When Sc2B3C (Pmm2, No. 25) is calculated with r2SCAN, the electrons per atom (filled shells, Sc 3d) is 1.9, the band centre from the Fermi level (filled shells, Sc 3d) is -2.86 eV, the electrons per atom (filled shells, B 2p) is 2.5, the band centre from the Fermi level (filled shells, B 2p) is -4.51 eV, the electrons per atom (filled shells, C 2p) is 3.3 and the band centre from the Fermi level (filled shells, C 2p) is -5.41 eV.
When CuGaSe2 (P3m1) is calculated with PBEsol (remark: metallic, and in good metals electrons carry most of the heat; the lattice part leaves out scattering by electrons, so may be too high), the lowest optical phonon at the zone centre (negative if imaginary) is 43.27 cm⁻¹, the mean lattice thermal conductivity at 300 K is 5.265 W/(m K), the lattice thermal conductivity across the c axis at 300 K is 5.819 W/(m K), the lattice thermal conductivity along the c axis at 300 K is 4.157 W/(m K) and the mean lattice thermal conductivity at 300 K with a single isotope of each element is 5.326 W/(m K).
We ran r2SCAN on hole self-trapping in Pr2MoB2O9 (P-1, No. 2) and found that its trapping energy is 0.88 eV, its level above valence band is 2.09 eV and its distortion energy is 1.21 eV.
When intermetallic ZrAuAl2 (Cmcm, No. 63) is calculated with r2SCAN, the states at the Fermi level is 0.58 per eV per atom.
We ran a photodiode's simulation (drift-diffusion, with HSE06's gap and AMSET on r2SCAN's bands) on Zn2Sn3O8 (zinc tin oxide) (C2/m, No. 12) and found that its photodiode bandwidth is 4.53 GHz, its bandwidth-efficiency product is 4.40 GHz, its saturation current density is 374.5 A/cm² and its quantum efficiency at 355 nm is 97 %.
We ran r2SCAN on NiRuZnGe (nickel ruthenium zinc germanide) (F-43m, No. 216) and found that its states at the Fermi level is 0.45 per eV per atom.
When B1 yttrium nitride (under biaxial strain of +0.8% in the (110) plane) is calculated with HSE06, the calculated smallest direct gap is 1.544 eV, the energy relative to the unstrained cell is 2.151 meV/atom and the mean in-plane stress, positive in tension is 3.080 GPa. Experimentally, unstrained YN (Fm-3m) has a smallest direct gap of 1.45 eV (powder, optical absorption edge).
We ran r2SCAN on a neutral O vacancy (site 3 of 3) in Sc6O5 (C2/m) (33-atom cell) and found that its density of states within about 0.4 eV of the Fermi level is 0.484 states/eV per atom.
We ran r2SCAN+rVV10 on SrYAgTe2Se (Cmcm, No. 63) and found that its calculated least direct gap with spin-orbit coupling is 1.39 eV.
When MoCrAs4 (Cm) is calculated with r2SCAN, the shear modulus is 83.9 GPa, the Young's modulus is 201 GPa, the Poisson ratio is 0.19, the density is 7.39 g/cm³, the hydrostatic bulk modulus is 109 GPa and the universal anisotropy index is 0.17.
When C6H4Cu2N4S2 (P21/c) is calculated with r2SCAN + spin-orbit coupling (remark: The undoped crystal's own electrons and holes change the coefficient by 10 μV/K or more up to 10¹⁹ per cm³ at 900 K, and the second set's often at heavier doping and lower temperature too. Those values hang on the gap, and on giving electrons and holes the same relaxation time. r2SCAN usually makes a gap too narrow. HSE06 gives these bands a gap of 2.05 eV), the undoped carriers of each sign (600 K) is 3.4e+16 per cm³ and the undoped carriers of each sign (900 K) is 1.6e+18 per cm³.
When intermetallic TiCoZn (Cmcm, No. 63) (lattice fixed to that of ZrCoZn) is calculated with PBEsol, the lowest optical phonon at the zone centre (negative if imaginary) is 94.79 cm⁻¹.
We ran r2SCAN on intermetallic CaYRh4 (F-43m, No. 216) and found that its reflectance (450 nm) is 55 %, its reflectance (550 nm) is 64 %, its reflectance (633 nm) is 73 % and its reflectance (650 nm) is 74 %.
We ran r2SCANh on ilmenite-type manganese titanate and found that its largest atomic moment is 4.14 μB, its magnetisation is 0.00 T and its lead of parallel spins over the best other order is -36 meV per magnetic atom. In the lab, MnTiO3 (R-3) shows an ordered moment of 4.55 μB (powder, for Mn, 4.2 K, neutron diffraction).
When CaNiSiN (P4/nmm) is calculated with r2SCAN, the states at the Fermi level per eV per atom of its element (Ca 3d) is 0.11, the states at the Fermi level per eV per atom of its element (Ni 3d) is 0.26, the states at the Fermi level per eV per atom of its element (Si 3p) is 0.26 and the states at the Fermi level per eV per atom of its element (N 2p) is 0.16.
We ran r2SCAN on intermetallic Ti5Ta2Al2 (C2/m, No. 12) and found that its magnetic moment is 0.0 μB per atom.
When ZrGe7F32 (I-43m) is calculated with HSE06, the calculated band gap is 7.6 eV.
When Pt2PdSe6 (platinum palladium selenide) (P-31m, No. 162) is calculated with HSE06+D3(BJ), the density of states within about 0.2 eV of the Fermi level is 0.174 states/eV per atom.
When Ti2TaWC4 (titanium tantalum tungsten carbide) (P2/m, No. 10) is calculated with r2SCAN with the coupling to phonons, the Sommerfeld coefficient γ in r2SCAN is 12.08 mJ/(mol K²).
When Fm-3m Cu(100) on Cmcm InVO4(011) is calculated with r2SCAN+rVV10 (remark: this method failed a lab check: work of separation), the work of separation is 1.31 J/m².
We ran SCAN on the (010) facet of Ag2Au2AsF (Fdd2, No. 43) (film thickness 7.1 Å) (remark: doubtful: it includes the strain energy of another functional's geometry) and found that its surface energy is 0.2 J/m².
We ran HSE06 on RbIrPbH6 (rubidium iridium lead hydride) (P3m1, No. 156) and found that its calculated band gap is 2.8 eV.
When K2SiSe3 (C2/m, No. 12) is calculated with r2SCAN+rVV10, the formation energy is -1.1 eV per atom.
When intermetallic Ag3InGa3 (P63/mmc, No. 194) is calculated with r2SCAN, the colour CIELAB (L*) is 93, the colour CIELAB (a*) is 0.00, the colour CIELAB (b*) is 2 and the colour CIELAB (C*) is 2.
We ran r2SCAN+rVV10 on Ni2MnS6 (nickel manganese sulfide) (C2/m, No. 12) and found that its field gradient Vzz (Ni) is 0.76 ×10²¹ V/m², its field gradient's asymmetry (Ni) is 0.21, its quadrupole coupling size (Ni) is 2.96 MHz, its highest NQR line (Ni) is 1.49 MHz, its field gradient Vzz (Mn) is -1.01 ×10²¹ V/m² and its field gradient's asymmetry (Mn) is 0.63.
When HfVSe4 (C2/m) is calculated with r2SCAN+rVV10, the plasma frequency is 1.89 eV, the rms Fermi velocity is 3.62 ×10⁵ m/s, the resistivity times mean free path is 54.3 ×10⁻¹⁶ Ω m², the lowest plasma frequency is 0.43 eV, the highest plasma frequency is 2.48 eV and the resistivity times mean free path along best axis is 32.2 ×10⁻¹⁶ Ω m².
We ran r2SCAN+rVV10 on TlMgMnTe3 (thallium magnesium manganese telluride) (P21/m, No. 11) and found that its energy above hull is 58 meV/atom, its cohesive energy is 3.10 eV/atom, its density is 6.03 g/cm³ and its formation energy with spin-orbit coupling is -0.548 eV/atom.
When Ba3Ge6O12N2 (P-3, No. 147) is calculated with r2SCAN, the mean phonon frequency (Ba) is 82 cm-1, the mean phonon frequency (Ge) is 294 cm-1, the mean phonon frequency (O) is 439 cm-1 and the mean phonon frequency (N) is 638 cm-1.
When Sr4AlTi2NbO12 (I4/mmm, No. 139) is calculated with r2SCAN+rVV10, the calculated band gap is 2.4 eV.
We ran r2SCAN on Sc6SiBi2 (P-62m, No. 189) and found that its Curie Weiss temperature is 395 K.
When an As atom occupying a S lattice site (next to 3 Zr) in ZrSnS2Se2 (P3m1, No. 156) (on 1 of 8 sublattice sites) is calculated with vdW-DF-cx, the calculated gap between filled and empty levels is 0.000 eV.
When CsRbUCl6 (cesium rubidium uranium chloride) (P-31c, No. 163) is calculated with r2SCAN+U, the volume is 38 Å³ per atom.